DFT results

## AlAgLi₂ (space group F4̄3m, no. 216)
optB88-vdW results
lowest ω_opt(Γ) (< 0 if imaginary): 169.4 1/cm

## Tl3SeI (space group Cmcm)
HSE06 results
computed band gap: 0.6 eV

## Ta₂SSe₃ (space group P3m1, no. 156)
LDA (VWN) results
density of states within about 0.2 eV of the Fermi energy: 0.781 states/eV per atom

## AuCu3-type Pd₃La
optB88-vdW results
atomic volume: 19 A^3/atom
expt.: volume = 18.89 Å³/atom (diffraction)

## ZrSiC₂ (space group R3m, no. 160)
PET-OMat-S (machine-learned potential) results
remark: doubtful: the cell is unstable against strain in DFT
single-crystal elastic constant C44: 22.48 GPa
Poisson's ratio (Voigt–Reuss–Hill average): 0.342
aggregate compressional wave velocity VP: 7.156 km/s
isotropic aggregate VS: 3.509 km/s
Debye temperature from elastic constants: 492.1 K

## ThRu2Zn2 (space group I4/mmm)
r2SCAN results
atomic volume: 18 A^3/atom

## MnSbF₈ (space group C2/m, no. 12)
r2SCAN+U+rVV10 results
ρ: 4.30 g/cc
decomposition energy (negative if stable): 30 meV atom⁻¹

## NiCs₂O₃ (space group Cmme, no. 67)
r2SCAN+rVV10 results
largest atomic magnetic moment: 1.78 μ_B
Js: 0.00 T
energy change from FM to the most stable non-FM ordering: -338 meV per magnetic atom

## BaI2 (space group P4/nmm)
r2SCAN+rVV10 results
magnetic moment: 0.0 μB/atom

## Ge₂STe (space group R3m, no. 160), +1% isotropic strain within the (0001) plane
GLLB-SC results
electron band mass: 0.32 m0

## NaCu₂CmF₈ (space group I422, no. 97)
r2SCAN results
ρ: 5.91 g/cc
decomposition energy (negative if stable): -3 meV atom⁻¹
cohesive energy Ec: 4.49 eV atom⁻¹

## Ir₂RhB₃ (space group P6₃/mmc, no. 194)
r2SCAN results
enthalpy of formation: -0.3 eV atom⁻¹

## Cs2PtP2 (space group Cmcm), temperature: 300
r2SCAN results
r2SCAN Boltzmann-transport lattice thermal conductivity κl along the best-conducting direction at 300 K: 0.86 W/m-K
smallest principal value of the lattice thermal conductivity tensor at 300 K from the Boltzmann transport equation with r²SCAN: 0.40 W/m-K
lattice thermal conductivity anisotropy ratio κ_max/κ_min at 300 K (BTE, r2SCAN): 2.17
isotope-pure κph at T = 300 K, averaged over directions (BTE, r2SCAN): 0.60 W/m-K
average frequency-normalised phonon linewidth at 300 K (Boltzmann transport, r2SCAN): 4.8 %
r2SCAN BTE coherent share of κ_lat at 300 K: 15 %

## NaAlGe (space group P4/nmm)
anisotropic Eliashberg theory in PBEsol results
anisotropic Eliashberg Tc: 0.3 K

## Sr6Lu17AuO32 (space group Pm)
HSE06 results
enthalpy of formation: -3.3 eV atom⁻¹

## AcGeN (space group P2₁/c, no. 14)
r2SCAN+rVV10 results
magnetic moment: 0.0 μB/atom

## Rh7Bi4S4 (space group C2/m)
r2SCAN results
enthalpy of formation: -0.4 eV atom⁻¹

## CaAcAgSi2 (space group Cmcm)
r2SCAN results
ρ: 5.78 g/cc
decomposition energy (negative if stable): 39 meV atom⁻¹
cohesive energy Ec: 4.12 eV atom⁻¹
density of states at the Fermi level: 0.40 per eV per atom

## PdLi₂Ge (space group F4̄3m, no. 216)
PBEsol results
enthalpy of formation: -0.6 eV atom⁻¹

## ZrMg₂Br₆ (space group P2₁/m, no. 11)
r2SCAN+rVV10 results
magnetic moment: 0.0 μB/atom

## RbTaO3 (space group Amm2)
HSE06 results
computed band gap: 3.8 eV

## Ge₃Te₂Se (space group P3m1, no. 156)
r2SCAN results
magnetic moment: 0.0 μB/atom

## RbO₃Cl (space group R3m, no. 160)
PBEsol results
enthalpy of formation: -0.9 eV atom⁻¹
expt.: formation enthalpy = -392.4 kJ/mol (298 K)

## V₂PO₄N (space group Fdd2, no. 43)
r2SCAN+rVV10 results
ρ: 3.92 g/cc
cohesive energy Ec: 5.89 eV atom⁻¹